Li2EuSiSe4 (space group I-42m) / r2SCAN+U, with Eu²⁺ and U = 5 eV / position of the lowest empty 4f level by r2SCAN+U 9.9 eV / position of the highest filled 4f level by r2SCAN+U -0.5 eV
ZnS (zinc sulfide) (space group No. 216), at the lattice parameters of ZnSe / GLLB-SC / electron effective mass 0.18 m_e [experiment: unstrained ZnS (zincblende, F-43m): electron mass 0.34 m_e (average mass at zone centre)]
Yb<sub>3</sub>Al<sub>2</sub>O<sub>5</sub>F<sub>2</sub> (space group No. 139) / r²SCAN / volume 11.3 Å³/atom
α-silicon nitride / HSE06 / theoretical band gap 6.14 eV [experiment: optical gap 5.6 eV (powder, diffuse reflectance edge)]
VO(OH) (vanadium oxyhydroxide) (space group No. 31) / r²SCAN / largest atomic moment 1.54 μB / magnetisation 0.71 T / lead of parallel spins over the best other order 18 meV per magnetic atom
CaCu<sub>2</sub>O<sub>2</sub> (space group No. 141) / HSE06 / magnetic moment 0.00 μB/atom
Ar<sub>2</sub>BiScF<sub>6</sub> (space group No. 225) / r²SCAN / theoretical band gap 6.04 eV
Bi<sub>5</sub>SbSeTe<sub>8</sub> (space group No. 8), 2D sheet, layer number N = 1 / MACE-MPA-0+D3(BJ) (machine-learned potential) / cleavage energy 0.47 J/m2
Li<sub>4</sub>Fe<sub>5</sub>(PO<sub>4</sub>)<sub>6</sub> (space group No. 2) / r²SCAN / density 3.31 g/cm³ / energy above competing phases 28 meV/atom / cohesive energy 5.24 eV/atom
AgSn<sub>3</sub>SbTe<sub>5</sub> (space group No. 160) / r2SCAN+rVV10 / density 6.71 g/cm³ / energy above competing phases 17 meV/atom / cohesive energy 3.09 eV/atom
Sc<sub>6</sub>CoBi<sub>2</sub> (space group No. 189) / r²SCAN / formation energy -0.50 eV/atom
InGa2PAs2 (space group I-4m2) / r²SCAN / theoretical smallest direct gap 0.838 eV
LuScO<sub>3</sub> (lutetium scandate) (space group No. 62) / r²SCAN / density 7.48 g/cm³ / energy above competing phases 43 meV/atom / cohesive energy 7.19 eV/atom
1T-TaS2 (space group P-3m1) / r²SCAN / volume 20.4 Å³/atom [experiment: TaS2 (Fmm2): volume 35.06 Å³/atom (diffraction)]
Mg4CoNi3Si4 (space group P-42m) / r²SCAN / largest atomic moment 1.02 μB / magnetisation 0.00 T / size of the spin polarisation at Fermi level 0.0 % / lead of parallel spins over the best other order -9 meV per magnetic atom
Ra2AsBr (space group R-3m) / r2SCAN+rVV10 / density 6.05 g/cm³ / energy above competing phases -37 meV/atom / cohesive energy 3.73 eV/atom
Ni3Fe (space group Fm-3m) / MACE-MPA-0 (machine-learned potential) / energy relative to the R-3m structure 36.76 meV/atom
rhombohedral perovskite lanthanum gallate, temperature: 300 / r²SCAN / lattice thermal conductivity in its best direction at 300 K by the Boltzmann equation in r2SCAN 4.04 W/(m K) / lattice thermal conductivity in its worst direction at 300 K by the Boltzmann equation in r2SCAN 3.19 W/(m K) / ratio of the best direction's lattice thermal conductivity to the worst's at 300 K by the Boltzmann equation in r2SCAN 1.26 / mean lattice thermal conductivity with one isotope of each element at 300 K by the Boltzmann equation in r2SCAN 3.48 W/(m K) / mean width of the phonons, as a share of their frequency, at 300 K by the Boltzmann equation in r2SCAN 3.7 % / share of the lattice thermal conductivity that is tunnelling between modes at 300 K by the Boltzmann equation in r2SCAN 15 %
GeAsTe<sub>2</sub>I (space group No. 156) / r2SCAN+rVV10 (remark: without LO-TO splitting) / highest zone-center phonon 199 cm-1
Na<sub>2</sub>LiGaAs<sub>2</sub> (space group No. 64) / r²SCAN / magnetic moment 0.00 μB/atom
ZrSn<sub>2</sub>S<sub>5</sub>Se (space group No. 156) / r²SCAN / hole mass (harmonic mean over directions) 0.607 m_e
cubic rubidium sulfide, 3 GPa / HSE06@PBE / theoretical band gap 3.30 eV
NiTa<sub>2</sub>Se<sub>7</sub> (space group No. 12) / r²SCAN / density 7.11 g/cm³ / energy above competing phases 60 meV/atom / cohesive energy 4.46 eV/atom / states at Fermi level 0.38 per eV per atom
Hg<sub>2</sub>TaF<sub>6</sub> (space group No. 2), spin-restricted / r2SCAN+rVV10 / density 7.64 g/cm³ / cohesive energy 4.37 eV/atom